Computed values

| Compound | Space group | Case | observed | Functional | Remark | Result |
|---|---|---|---|---|---|---|
| cubic CaF₂ | - | - | thermal conductivity = 9.7 W/(m K) (295 K, two-strip method) | PET-OMat-S (machine-learned potential) | - | lowest optical phonon at the zone centre (negative if imaginary) 234.6 cm⁻¹; mean lattice thermal conductivity at 300 K 6.928 W/(m K); mean lattice thermal conductivity at 300 K with a single isotope of each element 6.953 W/(m K) |
| PbRb₂O₃ | Cmc2₁, No. 36 | - | - | DD-r2SCANH with spin-orbit coupling | - | calculated band gap 3.96 eV |
| thortveitite-type Mn₂P₂O₇ | - | - | - | PBEsol | not the ground state | mean distance from P to its 4 nearest neighbours 1.547 Å |
| PtRb₂Cl₄F₂ | I4/mmm, No. 139 | - | - | r2SCAN+rVV10 with independent particles and HSE06's gap, at long wavelengths | - | long-wave birefringence by independent particles 0.187; long-wave refractive index by independent particles 1.81 |
| B2 RuAl | Pm-3m | - | formation enthalpy = -120 kJ/mol | SevenNet-0 (machine-learned potential) | - | formation energy -0.69 eV per atom |
| AlBN₂ | P4̄m2, No. 115 | - | - | PBE | - | mean electron effective mass 0.43 electron masses |
| La₂O₂CN₂ | P3̄m1, No. 164 | - | - | DD-r2SCANH with spin-orbit coupling | - | calculated band gap 5.89 eV |
| Fe₂NaAs₂ | Pm, No. 6 | - | - | r2SCAN | - | net magnetic moment 0.00 μB per atom |
| Pb2HgO2Cl2 | C2/m | - | - | HSE06 | - | calculated least direct gap 3.34 eV |
| PtPdS₂ | P4₂/m, No. 84 | - | - | r2SCAN | - | density 8.74 g/cm³; cohesive energy 4.41 eV/atom |
| PdSi5P4 | I-4 | - | - | derived from perturbation theory for the dielectric response (r2SCAN) | - | largest principal refractive index 4.01; mean Born charge of Pd -2.52 e |
| cubic Li₂S | - | +3% biaxial strain in the (110) plane | - | HSE06@PBE | - | calculated band gap 4.20 eV |
| Ba₂RbSbS₅ | I4/mcm, No. 140 | - | - | r2SCAN | - | density 3.92 g/cm³; energy above competing phases 91 meV/atom; cohesive energy 3.88 eV/atom |
| VMoC | P3m1, No. 156 | - | - | LDA | - | density of states within about 0.2 eV of the Fermi level 0.476 states/eV per atom; mean Fermi velocity 4.685 10⁵ m/s |
| VNaSb₂ | P6̄m2, No. 187 | element: Sb | - | r2SCAN | - | mean screening shift of Sb 3d5/2 -0.02 eV |
| InGaSe2 | R3m | sheet, 2 layers | - | PBE+D3(BJ) | - | cleavage energy 0.31 J/m² |
| CoS | P63/mmc | at 2 GPa | CoS (P63/mmc) at ambient pressure: volume = 12.66 Å³/atom (diffraction) | PBE | - | volume 12.3 Å³ per atom |
| C | Fd3̄m, No. 227 | - | shear modulus = 533.4 GPa (diamond), Young's modulus = 1000 GPa (diamond), C11 = 1076.4 GPa (cubic, 298 K), C12 = 125 GPa (diamond, 300 K), C44 = 576 GPa (diamond, 300 K), Poisson's ratio = 0.07 (diamond, 298 K) | Tersoff (force field) | - | shear modulus (Hill average) 571.7 GPa; Young's modulus (Hill average) 1202 GPa; elastic constant C11 1088 GPa; elastic constant C12 125.2 GPa; elastic constant C44 641.3 GPa; Poisson's ratio (Hill average) 0.051 |
| Ba₇B₁₆O₃₁ | C2, No. 5 | - | - | r2SCAN | - | highest vibration at Γ, with the longitudinal shift 1567 cm⁻¹ |
| FeMnNaF₇ | Imma, No. 74 | - | - | r2SCAN+U | - | density 3.07 g/cm³ |
| GeSSe | P3m1, No. 156 | 2D slab, 4 layers | - | LDA | - | cleavage energy 0.20 J/m² |
| Zn₃K₂O₄ | C2/c, No. 15 | - | - | r2SCAN | - | electronic permittivity 3.51; lowest optical vibration at Γ 83 cm⁻¹; highest vibration at Γ, with the longitudinal shift 640 cm⁻¹ |
| fluorite-type Ga₂Au | - | - | volume = 18.57 Å³/atom (diffraction) | PET-OMAD-S (machine-learned potential) | - | volume 18.7 Å³ per atom |
| In₂ZnS₄ | Pc, No. 7 | - | In2ZnS4 ((III)a layered polytype, R3m): density = 4.38 g/cm³ | r2SCAN+rVV10 | - | density 4.23 g/cm³; energy above competing phases 33 meV/atom; cohesive energy 3.56 eV/atom |
| GaTi₂Zr | Amm2, No. 38 | - | - | r2SCAN | the magnetic order is undecided | net magnetic moment 0.17 μB per atom |
| Pt₃CaO₄ | Pm3̄n, No. 223 | (110) surface plane | - | r2SCAN+rVV10 | - | work function 4.46 eV |
| WTeO₆ | P2₁/c, No. 14 | - | - | r2SCAN | - | density 6.86 g/cm³; energy above competing phases 25 meV/atom; cohesive energy 5.01 eV/atom |
| ordered In₀.₅Al₀.₅N | P3m1, No. 156 | - | - | LDA | - | volume 12.5 Å³ per atom |
| LiUO₅B | P1̄, No. 2 | - | - | r2SCAN+rVV10 | - | density 5.39 g/cm³; energy above competing phases 44 meV/atom; cohesive energy 6.41 eV/atom |
| Al₅TaTi₂ | P4/mmm, No. 123 | - | - | r2SCAN | - | lowest optical phonon at the zone centre (negative if imaginary) 110.7 cm⁻¹ |
| CdPdCa | Pnma, No. 62 | - | - | r2SCAN | - | share of sunlight that a flat surface absorbs 33 %; plasmonic quality −ε1/ε2 at 555 nm 0.79; reflectance at 555 nm 67 %; transmittance of daylight through a film 10 nm thick 37 %; contrast of the reflectance between polarisations at 555 nm 1 points |
| AgAuBr2Cl2 | C2/c | - | - | vdW-DF3-opt2 | - | volume 25.7 Å³ per atom |